Simulation summary

Compound, Space group, Case, Method, Result, observed
LiMnO2, Pmmn, -, r2SCAN+rVV10, density ρ 4.33 g/cc; E_hull (compound itself excluded from the hull) -29 meV/atom; cohesive energy of the solid 4.93 eV per atom, density 4.2 g/cm³ (orthorhombic)
BaHgO₂, R3̄m, "biaxial ε_∥ = -0.5%, (0001) plane", DFT-r2SCAN, unit-cell parameter a 4.102 angstrom; unit-cell edge length c 19.57 angstrom; density ρ 6.464 g/cc; average nearest-neighbor distance 2.160 angstrom; shortest O–neighbor distance in the first coordination shell 1.982 angstrom; longest center-to-vertex distance in the O coordination polyhedron 1.982 angstrom, "unstrained BaHgO2 (R-3m): a = 4.099, c = 19.355 Å (powder, diffraction)"
molybdenum (Mo), -, "uniaxially strained by +3% along [111], zero transverse strain", revPBE, ρλ perpendicular to the c-axis 6.447 10⁻¹⁶ Ω m²; (ρλ)_c 6.364 10⁻¹⁶ Ω m²; E_strained − E_unstrained 16.09 meV/atom; applied uniaxial stress (σ > 0 for tension) 10.02 GPa, -
LZC (Li₂ZrCl₆), P3̄1m, -, DFT-HSE06, calculated minimum vertical gap between the valence and conduction bands 4.74 eV, -